sodium bismuth palladium fluoride (NaBiPd2F8) (#97) | r²SCAN | Bader volume averaged over Na sites 8.3 Å^3 | Bader volume averaged over Bi sites 16.1 Å^3 | Bader volume averaged over Pd sites 16.5 Å^3 | Bader volume averaged over F sites 13.3 Å^3
W3ZrS6Te2 (#44), -2% uniaxial strain along [001] | optB88-vdW | near-Fermi-level density of states (DOS, window half-width ≈ 0.4 eV) 0.431 states/eV per atom
Y4CO2N (I4/mmm) | r²SCAN | shortest Y–N bond length 2.42 Å | shortest Y–O bond length 2.43 Å | shortest Y–C bond length 2.45 Å
non-crystalline Ta0.72Al0.28Ox | r2SCAN+rVV10 (remark: a learned potential made the glass; this method failed its lab check; its conductivities tend to be low) | Allen–Feldman thermal conductivity κAF at 300 K 0.654 W/(m K) | thermal diffusivity κ/(ρc) at 300 K 0.305 mm²/s
TlPd3O4 (Fm-3m), holes | r2SCAN + spin-orbit coupling (remark: The undoped crystal's own electrons and holes change the coefficient by 10 μV/K or more up to 10¹⁸ per cm³ at 900 K, and the second set's often at heavier doping and lower temperature too. Those values hang on the gap, and on giving electrons and holes the same relaxation time. r2SCAN usually makes a gap too narrow. HSE06 gives these bands a gap of 1.96 eV) | Seebeck coefficient (1e+18 cm⁻³ doping, 300 K) 609 μV K⁻¹ | Seebeck coefficient (1e+19 cm⁻³ doping, 300 K) 411 μV K⁻¹ | Seebeck coefficient (1e+20 cm⁻³ doping, 300 K) 221 μV K⁻¹ | Seebeck coefficient (1e+21 cm⁻³ doping, 300 K) 77 μV K⁻¹
potassium scandium silicide (KScSi) (#129) | r²SCAN | density 2.07 g/cm³ | E_hull (compound itself excluded from the hull) 213 meV per atom | crystal binding energy relative to isolated atoms 3.55 eV atom⁻¹
monoclinic HfO2, La substitutional on Hf, in the growth that favours it most | r2SCAN with HSE06 band edges | E_f(q = +1, EF = E_VBM) 2.70 eV | E_f(q = 0, EF = E_VBM) 3.24 eV | E_f(q = -1, EF = E_VBM) 4.03 eV
BaRe2O8·H2O (P-1), (001) surface, ending in 2 H over 2 O, from the bulk band edges | HSE | surface EA 2.55 eV
titanium vanadium oxide (TiV7O12) (#1) | r2SCAN+U | largest on-site spin moment (sphere-integrated) 1.77 Bohr magnetons
R-3m Sb2Te3(0001) on P21/c Ba2Bi2O5(10-1) | r2SCAN+rVV10 with HSE06 band edges | valence band lineup (Sb2Te3 measured from Ba2Bi2O5) 0.307 eV | conduction band lineup (Sb2Te3 measured from Ba2Bi2O5) -2.21 eV
cesium cobalt chloride (Cs3CoCl5) (#140) | r2SCAN+U+rVV10 | B/G 1.75 | longitudinal speed of sound 2.87 km/s | shear wave velocity 1.64 km/s | mean sound velocity vm 1.82 km/s | Debye temperature θD 168 K | theoretical minimum κL 0.33 W/(m K)
Ti-Ta-Pt compound Ti2TaPt (#40) | r²SCAN | ρλ figure of merit along the worst transport axis 16.4 ×10⁻¹⁶ Ω m²
PdPtZn4 (C2/m) | r²SCAN | shear modulus G 47.5 GPa | Young's modulus E 129 GPa | Poisson's ratio σ 0.36 | density 11.1 g/cm³ | bulk modulus of elasticity 149 GPa | universal anisotropy index (5G_V/GR + KV/KR − 6) 1.3
Cu-Ag-In compound Cu3Ag3In2 (#166), 1 + 1 superlattice | MACE-MPA-0 (machine-learned potential) | modulus of rigidity (Hill average) 25.99 GPa | VRH Young's modulus 70.96 GPa | Poisson's ratio from the Hill-averaged bulk and shear moduli 0.365 | polycrystalline P-wave velocity 3.647 km/s | polycrystalline shear wave velocity 1.682 km/s | θD^el 220.2 K
Ru-Cu-Zn compound RuCuZn2 (#166) | PET-OMAD-S (machine-learned potential) (remark: without LO-TO splitting) | highest phonon wavenumber at q = 0 (without LO–TO splitting) 253 1/cm
barium calcium ruthenium oxide (Ba2CaRuO6) (#225) | r²SCAN | density 5.85 g/cm³
WMoSe4 (Cm), at 2 GPa | HISS | calculated VBM–CBM gap 1.39 eV [lab value: Mo0.5W0.5Se2 (monolayer, P63/mmc): optical gap 1.65 eV (monolayer, 12 K, photoluminescence)]
Y3LuSc4In2N10 (#5) | r²SCAN | formation energy per atom -1.65 eV atom⁻¹
TmCd2SbO6 (#146) | r²SCAN | electron effective mass for density of states calculations 0.29 m_e | conduction-band effective DOS at 300 K 3.9e+18 cm⁻³ | spacing of the two lowest CBs 3.07 eV | effective mass (holes) 3.4 m_e | hole density-of-states effective mass 5.3 m_e | valence-band effective DOS at 300 K 3.1e+20 cm⁻³
NiIBr4 (#15) | r2SCAN+U+rVV10 | volume 30.9 A^3/atom
yttrium neptunium oxide (Y2NpO6) (#71) | r2SCAN+rVV10 | shear modulus G 81 GPa | Young's modulus E 213 GPa
Ti-Co-Sn compound Ti6CoSn2 (#189) | r²SCAN | 3d-projected electron count per Ti site in the occupied bands 2.9 | barycentre of the filled part of the Ti 3d band referenced to the Fermi energy -1.44 eV | 3d-projected electron count per Co site in the occupied bands 7.9 | barycentre of the filled part of the Co 3d band referenced to the Fermi energy -2.34 eV | 5s-projected electron count per Sn site in the occupied bands 1.4 | barycentre of the filled part of the Sn 5s band referenced to the Fermi energy -8.06 eV
L12 CoPt3 | GGA-PBEsol | volume 14.0 A^3/atom [lab value: volume 14.06 Å³/atom (diffraction)]
Fr2KTaTe4 (I-42m) | r2SCAN+rVV10 | energy above the convex hull 4 meV per atom | density 5.40 g/cm³ | formation energy per atom including spin-orbit coupling -0.925 eV atom⁻¹
GeNb2Se6 (C2/m) | r2SCAN+rVV10 | shortest Nb–Se bond length 2.60 Å | shortest Ge–Se bond length 2.66 Å
lanthanum palladium germanide (La2PdGe2) (#12), neutral interstitial H atom, 30-atom cell, from the pure elements | r²SCAN | defect formation enthalpy ΔHf -0.74 eV
Sc-Ru-Sn compound Sc8Ru2Sn (#44) | r²SCAN | formation energy per atom -0.40 eV atom⁻¹
cerium iridium hydride (CeIrH6) (#166) | r2SCAN shifted to the HSE06 gap | long-wavelength refractive index 2.26 | high-frequency relative permittivity 5.10 | refractive index n (λ = 589 nm) 2.31 | optical anisotropy Δn in the long-wavelength limit 0.026 | optical birefringence at 589 nm 0.031 | νd 32
Ti-Pt-Zn compound TiPtZn2 (#11) | r²SCAN | width of the energy range where the principal components of Re ε differ in sign 0.00 eV | average interband dielectric loss factor ε″ over the 800–2500 nm band 43
Sr3B6O11F2 (P21) | r²SCAN | electron polaron coupling constant α 3.27 | binding energy of the electron polaron 205 meV | conduction-band polaron mass 1.2 m_e | dimensionless Fröhlich hole–phonon coupling constant 17.4 | effective LO phonon energy ħω_LO 60 meV
thallium cerium fluoride (TlCeF6) (#225) | r²SCAN | net magnetization 0.12 μ_B/atom
Si/Si0.28125Ge0.71875 heterojunction, strained to Si (110) | HSE06 + spin-orbit coupling | conduction band lineup (Si0.28125Ge0.71875 measured from Si) 0.122 eV | valence band lineup (Si measured from Si0.28125Ge0.71875) -0.776 eV | calculated energy gap of Si 1.12 eV | calculated energy gap of Si0.28125Ge0.71875 0.469 eV